Calculations on AlB2-type HfB2 (No. 191) with PET-OMAD-S (machine-learned potential) yield a lowest ω_opt(Γ) (< 0 if imaginary) of 417.6 cm-1, a linear CTE α_avg (300 K) of 5.122 ×10⁻⁶ K⁻¹, a linear thermal expansion coefficient perpendicular to the c axis at 300 K of 3.022 ×10⁻⁶ K⁻¹, a linear expansion coefficient α∥c at 300 K of 9.324 ×10⁻⁶ K⁻¹, a mean Gruneisen parameter ⟨γ⟩ (300 K) of 1.210 and a Cp at 300 K of 50.58 J/(mol K). Experimentally, HfB2 (P6/mmm) has a linear thermal expansion coefficient of 5.7 10⁻⁶/K, a linear thermal expansion coefficient of 6.39 10⁻⁶/K (polycrystal, in the basal plane, 298 to 1023 K, high-temperature X-ray diffraction), a linear thermal expansion coefficient of 6 10⁻⁶/K (along c, 300 K, high-temperature X-ray powder diffraction) and a heat capacity of 11.89 cal/(mol K) (293 K).
Calculations on fluorite-type PtAl2 with PBEsol yield a lowest ω_opt(Γ) (< 0 if imaginary) of 239.9 cm-1, a linear CTE α_avg (300 K) of 8.117 ×10⁻⁶ K⁻¹, a mean Gruneisen parameter ⟨γ⟩ (300 K) of 1.528, a Cp at 300 K of 69.48 J/(mol K) and an entropy at 298.15 K of 87.90 J/(mol K).
With PBEsol, we obtain for YCo2Si2 (No. 139) a lowest ω_opt(Γ) (< 0 if imaginary) of 176.9 cm-1, a linear CTE α_avg (300 K) of 8.180 ×10⁻⁶ K⁻¹, a mean Gruneisen parameter ⟨γ⟩ (300 K) of 1.522, a Cp at 300 K of 110.90 J/(mol K) and an entropy at 298.15 K of 118.10 J/(mol K).
Calculations on sinoite (Si2N2O) (at 4 gigapascals) with PBEsol yield a lowest ω_opt(Γ) (< 0 if imaginary) of 195.5 cm-1, a linear CTE α_avg (300 K) of 2.313 ×10⁻⁶ K⁻¹, a mean Gruneisen parameter ⟨γ⟩ (300 K) of 0.376, a Cp at 300 K of 68.65 J/(mol K) and an entropy at 298.15 K of 53.20 J/(mol K). As measured, Si2N2O (Cmc21) at ambient pressure has a linear thermal expansion coefficient of 2.86 10⁻⁶/K (polycrystal, 100% dense, 293 to 473 K, differential dilatometry). As measured, Si2N2O (sinoite, Cmc21) at ambient pressure has a standard entropy of 45.35 J/(mol K) (298.15 K).
With PET-OMAD-S (machine-learned potential), we obtain for HfRuPtSi2 (I-4m2) a lowest ω_opt(Γ) (< 0 if imaginary) of 83.83 cm-1, a linear CTE α_avg (300 K) of 6.489 ×10⁻⁶ K⁻¹, a mean Gruneisen parameter ⟨γ⟩ (300 K) of 1.631, a Cp at 300 K of 110.65 J/(mol K) and an entropy at 298.15 K of 150.40 J/(mol K).
With PBEsol, we obtain for alpha-Ta2C (at 3 gigapascals) a lowest ω_opt(Γ) (< 0 if imaginary) of 131.6 cm-1, a linear CTE α_avg (300 K) of 3.956 ×10⁻⁶ K⁻¹, a linear thermal expansion coefficient perpendicular to the c axis at 300 K of 4.111 ×10⁻⁶ K⁻¹, a linear expansion coefficient α∥c at 300 K of 3.646 ×10⁻⁶ K⁻¹, a mean Gruneisen parameter ⟨γ⟩ (300 K) of 1.391 and a Cp at 300 K of 59.58 J/(mol K). Experiment gives Ta2C (P-3m1) at ambient pressure a linear thermal expansion coefficient of 7.8 10⁻⁶/K and a heat capacity of 60.95 J/(mol K) (298.15 K).
Calculations on ordered Si0.5Sn0.5 (No. 187) with PBEsol yield a lowest ω_opt(Γ) (< 0 if imaginary) of 44.23 cm-1, a linear CTE α_avg (300 K) of 3.960 ×10⁻⁶ K⁻¹, a linear thermal expansion coefficient perpendicular to the c axis at 300 K of 3.609 ×10⁻⁶ K⁻¹, a linear expansion coefficient α∥c at 300 K of 4.663 ×10⁻⁶ K⁻¹, a mean Gruneisen parameter ⟨γ⟩ (300 K) of 0.527 and a Cp at 300 K of 22.39 J/(mol K).
Calculations on KLiTe (No. 129) with PBEsol yield a lowest ω_opt(Γ) (< 0 if imaginary) of 68.48 cm-1, a linear CTE α_avg (300 K) of 29.01 ×10⁻⁶ K⁻¹, a linear thermal expansion coefficient perpendicular to the c axis at 300 K of 29.48 ×10⁻⁶ K⁻¹, a linear expansion coefficient α∥c at 300 K of 28.09 ×10⁻⁶ K⁻¹, a mean Gruneisen parameter ⟨γ⟩ (300 K) of 1.385 and a Cp at 300 K of 72.87 J/(mol K).